r²SCAN+rVV10 gives Pb3Te2S (Immm, no. 71) a m*_h,b of 0.097 m0, a m_h* along c of 0.21 m0 and a m_h* along a of 0.26 m0. HSE06 gives TiMo2Al2 (P4/mbm, no. 127) a density of states within about 0.2 eV of the Fermi energy of 0.148 states/eV per atom, a polycrystalline shear modulus in the Voigt-Reuss-Hill approximation of 126.5 GPa, an aggregate Young's modulus Y (VRH) of 308.6 GPa, a c11 of 339.3 GPa, a c12 of 109.9 GPa and a c13 of 101.0 GPa. r²SCAN predicts that La3CoSn2 (Pnma, no. 62) has a magnetization of 0.006 T and a spin polarization at the Fermi level of -60 %. HSE06+SOC predicts that electrons as charge carriers in BaSb3 (C2/m, no. 12) has a peak relaxation-time-normalized power factor at room temperature of 7.3 ×10¹⁰ W/(m K² s), a peak relaxation-time-normalized power factor at 600 K of 20 ×10¹⁰ W/(m K² s) and a peak relaxation-time-normalized power factor at 900 K of 32 ×10¹⁰ W/(m K² s). an estimate of Ce³⁺'s light (r²SCAN+U ΔSCF and a learned potential's force constants, scaled to measurement) predicts that Ba2TiSi2O8 (P4bm) has an estimated Ce³⁺ 5d→4f emission energy of 3.31 eV. r²SCAN predicts that Am2ON (R-3m) has a free-carrier plasma frequency of 2.32 eV, an rms electron group velocity at E_F of 2.34 ×10⁵ m/s, a λ × ρ_0 of 22.0 ×10⁻¹⁶ Ω m², a minimum plasma frequency of 1.99 eV, a largest principal value of ω_p of 2.47 eV and a ρ_0λ along the best axis of 19.3 ×10⁻¹⁶ Ω m². r²SCAN+rVV10 predicts that TbDyI6 (C2, no. 5) (remark: 4f levels left out) has a calculated minimum direct band gap of 2.96 eV, a calculated E_g^SOC of 2.63 eV and a calculated minimum direct band gap with spin-orbit coupling of 2.82 eV. HSE06+SOC gives the In0.3125Al0.375Ga0.3125As/InAs interface, strained to InP (110) a conduction-band offset (second layer minus the first layer) of -0.415 eV, a valence-band offset (first layer minus the second layer) of -0.322 eV, a calculated band gap of the first layer of 1.11 eV and a calculated band gap of the second layer of 0.375 eV. r²SCAN predicts that MgPd7 (Fm-3m, no. 225) has a first-neighbor distance r(Mg–Pd) of 2.77 angstrom and a shortest Pd–Pd distance of 2.77 angstrom. r²SCAN+U gives Sr2FeTaO6 (P21/c, no. 14) a highest magnetic moment on any atom of 4.03 μB, a magnetization of 0.00 T and an energy gain of the FM state over the most stable alternative spin configuration of -23 meV per magnetic atom. r²SCAN+U+rVV10 predicts that Cs2RbCr2Cl7 (I4/mmm, no. 139) has a magnetization of 0.28 T and a spin polarization at the Fermi level of 100 %. PBEsol+DMFT predicts that NbWS4 (R3m, no. 160) has a largest long-lived d-shell local moment in the paramagnetic state of 0.209 μB, a largest equal-time local magnetic moment of any d shell of 1.688 μB and an effective mass enhancement of 1.130. r²SCAN+rVV10 predicts that V3Ge(100) (Pm-3n) grown on Bi4Si3O12(100) (I-43d) has a shortest interatomic distance across the interface of 1.75 angstrom and an interface dipole (ID) of -1.68 eV. r²SCAN with HSE06 band edges predicts that a mercury-site vacancy in ordered Hg0.5Cd0.5O (R-3m, no. 166) (atomic chemical potentials pinned by the products of host decomposition) (remark: further charges may be stable) has a ΔE_f(q = +2) with the Fermi energy at the VBM of 0.50 eV, a ΔE_f(q = +1) with the Fermi energy at the VBM of 0.97 eV, a ΔE_f(q = 0) with the Fermi energy at the VBM of 2.78 eV, a ΔE_f(q = -1) with the Fermi energy at the VBM of 4.55 eV and a ΔE_f(q = -2) with the Fermi energy at the VBM of 6.24 eV. r²SCAN gives Mg5Au (P-62m, no. 189) an Au 5d PDOS at E_F (states/eV/Au atom) of 0.026. r²SCAN predicts that NiIrIn2 (P4/mmm, no. 123) has a L* value of 71, a colour parameter a* of 2, a CIELAB b* of -2 and a colour coordinate C* (CIELAB) of 3. r²SCAN+SOC gives hole carriers in TiSnO4 (I41md, no. 109) a S (900 K, doping 1e+18 cm⁻³) of 712 μV/K, a S (900 K, doping 1e+19 cm⁻³) of 514 μV/K, a S (900 K, doping 1e+20 cm⁻³) of 318 μV/K and a S (900 K, doping 1e+21 cm⁻³) of 141 μV/K. r²SCAN+rVV10 gives C12H12BiI3N2 (P-1, no. 2) a bismuth electric field gradient (V_zz) of 37.6 ×10²¹ V/m², a η_Q(Bi) of 0.04, an absolute value of the nuclear quadrupole coupling constant of bismuth of 383 MHz and a highest Bi NQR frequency of 63.9 MHz. r²SCAN predicts that BaAu4In3 (P4/mmm, no. 123) has an interband contribution to ε_2 at 0.5 eV of 44, an interband contribution to ε_2 at 0.75 eV of 54, an interband contribution to ε_2 at 1 eV of 49, an interband contribution to ε_2 at 1.25 eV of 48, an interband contribution to ε_2 at 1.5 eV of 39 and an interband contribution to ε_2 at 2 eV of 17. HSE06+SOC gives Ba2SiTe4 (P21/m, no. 11) an intrinsic conductivity per unit relaxation time (σ/τ) along the best-conducting principal axis at T = 900 K of 0.00060 ×10¹⁸ per Ω m s, a σ_2/τ (undoped, 900 K) of 0.00018 ×10¹⁸ per Ω m s and an undoped electrical conductivity normalised by relaxation time τ (third principal axis, 900 K) of 8.1e-05 ×10¹⁸ per Ω m s. r²SCAN+SOC predicts that C7H9ClN4O2 (P-1, no. 2) has a r2SCAN E_g w/ SOC of 2.30 eV. r²SCAN+rVV10 gives In5P3S3 (Pmm2, no. 25) (300 K) a median group velocity of heat-carrying phonons along the direction of highest thermal conductivity of 1.5 km/s and a median heat-carrier lifetime in the most thermally conductive direction of 27 ps. r²SCAN+rVV10 gives AcAgCl4 (C2/m, no. 12) a density-of-states mass of conduction electrons of 0.53 m0, an effective density of states in the conduction band at room temperature of 9.6e+18 per cm³, an energy distance from the lowest conduction band to the next of 0.95 eV, a hole effective mass m_p* of 2.5 m0, a hole DOS mass m_dh of 4.7 m0 and a valence band effective density of states N_v at room temperature of 2.6e+20 per cm³. r²SCAN predicts that Nb3Sb3O13 (Cm, no. 8) has a maximum electronic contribution to the Pockels coefficient of 1.83 pm/V.